Compound  Space group  System  Theory  Remark  Result  measured
Bi2Si2O7  C2/m, monoclinic  at 12 GPa  PBEsol  -  minimum optical phonon frequency ω_min at the Γ point (imaginary modes negative) 68.72 1/cm; average high-frequency dielectric constant 4.609; directionally averaged long-wavelength refractive index 2.147  -
YIn2  I41/amd, tetragonal  -  r2SCAN  -  stiffness matrix element C11 94.2 GPa; stiffness matrix element C12 47.0 GPa; stiffness matrix element C13 41.3 GPa; stiffness matrix element C33 91.4 GPa; stiffness matrix element C44 38.8 GPa; stiffness matrix element C66 48.8 GPa  -
MgHf2Zr  P4/mmm, tetragonal  -  r2SCAN  -  average atomic basin volume of magnesium from Bader analysis 8.7 Å3; average atomic basin volume of hafnium from Bader analysis 31.3 Å3; average atomic basin volume of zirconium from Bader analysis 18.8 Å3  -
(Gd0.25Ho0.75)2Ti2O7  Fd-3m, cubic  random mixed crystal  r2SCAN  -  mixing energy per atom (ΔE_mix) 0.4 meV atom⁻¹; alloy interaction parameter 0.012 eV per shared site; net spin magnetization excluding the 4f moments of holmium 0.00 μ_B/atom; crystal density 6.91 g/cm^3; excess volume relative to Vegard's law 0.1 %  -
TiSi2 on GaAs(110)  -  -  r2SCAN  -  interfacial energy γ 1.23 J/m²  -
BaPtSn3  I4mm, tetragonal  -  r2SCAN  -  interband ε_2 at 3 eV 14; interband ε_2 at 5 eV 6.6  -
hafnon (HfSiO4)  -  -  r²SCAN, at 300 K with vibrations  -  vibrationally corrected r²SCAN volume at room temperature 10.85 Å³/atom  volume = 10.73 Å³/atom (diffraction)
LiAuI2  R-3m, rhombohedral  -  r²SCAN+rVV10  -  ΔE_hull 104 meV atom⁻¹; cohesive energy E_c 2.69 eV/atom; crystal density 5.77 g/cm^3; formation energy per atom including spin-orbit coupling -0.571 eV/atom  -
Bi3AsSe6  R3m, rhombohedral  -  GFN1-xTB (tight binding)  -  minimum optical phonon frequency ω_min at the Γ point (imaginary modes negative) -113.5 1/cm  -
NaLiMnSe3  P21/m, monoclinic  -  r2SCAN  -  m(Mn) 3.39 Bohr magnetons  -
SiO2 with a HfPt metal gate  -  -  r²SCAN with HSE06 band edges  a learned potential made the glass; doubtful  p-type barrier height 5.23 eV  -
K3TiS3  C2/m, monoclinic  (11-1) surface  r2SCAN  -  surface ionization potential 1.68 eV  -
ScTiRuRh  P4mm  -  r2SCAN  -  ρλ along the worst axis 34.5 ×10⁻¹⁶ Ω m²  -
CaBeSiO4  Cm  -  r²SCAN shifted to the HSE06 gap  -  direct absorption onset at α = 1 μm⁻¹ 7.21 eV; calculated offset of the absorption onset above the band gap 1.14 eV; direct absorption onset at α = 10 μm⁻¹ 7.78 eV; direct optical absorption coefficient α at λ = 589 nm 0.00 per μm; maximum theoretical PV efficiency for a 0.5-micrometer-thick absorber (direct absorption only) 0.0 %  -
C11H11FO2  P21, monoclinic  -  r²SCAN+rVV10 shifted to the HSE06 gap  -  static refractive index n(0) 1.71; ε_∞ 2.94; n(589 nm) 1.75; Δn (long-wavelength limit) 0.164; birefringence at 589 nm 0.181; V-number 30  -
rock-salt ScN  -  -  LDA  without LO-TO splitting  highest Γ-point phonon frequency 317 1/cm  ScN (Fm-3m): highest zone-centre phonon = 340.7 cm⁻¹ (film, spectroscopic ellipsometry)
CaFeP2O7  P-1, triclinic  -  r²SCAN+U  -  first moment of the normalized calcium partial phonon density of states 193 1/cm; first moment of the normalized iron partial phonon density of states 188 1/cm; first moment of the normalized phosphorus partial phonon density of states 645 1/cm; first moment of the normalized oxygen partial phonon density of states 518 1/cm  -
tetragonal Ni3P(101) on orthorhombic SrCaSi(100)  -  -  r²SCAN+rVV10  this method failed a lab check: work of separation  work of separation (WoS) 1.97 J/m²  -
Sn6P2Se3S  C2/m  -  r²SCAN+rVV10  -  real part ε_1 of the complex permittivity for 633 nm light 19; ε″(633 nm) 41  -
Mg3Cd4SnTe8  R3m  -  r²SCAN+rVV10  -  net magnetic moment μ 0.00 μ_B/atom  -
PbPu(BO3)2  R-3, rhombohedral  -  r2SCAN  -  ΔE_hull 64 meV atom⁻¹; cohesive energy E_c 6.15 eV/atom; crystal density 7.02 g/cm^3; formation energy per atom including spin-orbit coupling -2.578 eV/atom  -
Sc4Ni2Sn5  P2/m, monoclinic  -  r2SCAN  -  ρλ along the worst axis 25.4 ×10⁻¹⁶ Ω m²  -
RbH2PO4·H2O  P21/c  holes  r²SCAN+SOC  The holes are so heavy that they may hop rather than move in bands, which the calculation assumes  900 K Seebeck coefficient when doped to 1e+18 carriers per cubic centimeter 898 μV/K; 900 K Seebeck coefficient when doped to 1e+19 carriers per cubic centimeter 700 μV/K; 900 K Seebeck coefficient when doped to 1e+20 carriers per cubic centimeter 502 μV/K; 900 K Seebeck coefficient when doped to 1e+21 carriers per cubic centimeter 305 μV/K  -
KLa2PtO5  P4/mbm, tetragonal  -  r2SCAN  -  ΔE_hull 28 meV atom⁻¹; cohesive energy E_c 5.69 eV/atom; crystal density 6.92 g/cm^3; formation energy per atom including spin-orbit coupling -2.530 eV/atom  -